Calculated properties

calcite-type InBO3 [R-3c] by hybrid DFT (HSE06) → electronic permittivity 3.30, refractive index 1.82, birefringence 0.101, reflectance below the gap 0.084, electronic polarisability 5.44 Å³ per formula unit [experiment: refractive index 1.7756 (at 589.3 nm, along c, minimum-deviation prism)]
monoclinic NbVO4 [C2/m] by r2SCAN+U → hole mass (at 9° from c) 7.4 m_e, hole mass (along b) 9.6 m_e, hole mass (at 9° from the normal to the bc plane) 22 m_e
tetragonal Rb2TlTaO4 [I-4] by r2SCAN + spin-orbit coupling → valence spin splitting 79 meV, conduction spin splitting 0.00 meV
orthorhombic Sc3CuZn2CdSi2 [Amm2] by SevenNet-l3i5 (machine-learned potential) → volume 17 Å³ per atom
D8m pentatungsten trisilicide (100)/orthorhombic cadmium diphosphide (010) interface by r2SCAN+rVV10 with HSE06 band edges (remark: this method failed a lab check: a barrier's change between two metals on one substrate) → electron barrier 1.03 eV, hole barrier 1.09 eV
rhombohedral MnBO3 [R-3] by r2SCAN+U → electron mass (in the ab plane) 2.8 m_e, electron mass (along c) 2.3 m_e
Zr2TeS3 [C2/m], holes by r2SCAN + spin-orbit coupling (remark: The undoped crystal's own electrons and holes change the coefficient by 10 μV/K or more up to 10¹⁹ per cm³ at 300 K, up to 10²⁰ at 600 K and up to 10²⁰ at 900 K, and the second set's often at heavier doping and lower temperature too. Those values hang on the gap, and on giving electrons and holes the same relaxation time. r2SCAN usually makes a gap too narrow. HSE06 gives these bands a gap of 0.39 eV) → Seebeck coefficient at 600 K (doping 1e+18 per cm³) 86 μV/K, Seebeck coefficient at 600 K (doping 1e+19 per cm³) 103 μV/K, Seebeck coefficient at 600 K (doping 1e+20 per cm³) 122 μV/K
non-crystalline Ge–Te (44 at.% Ge and 56 at.% Te) by r2SCAN+rVV10 (remark: a learned potential made the glass; this method failed its lab check; its conductivities tend to be low) → Allen-Feldman thermal conductivity (600 K) 0.156 W/(m K)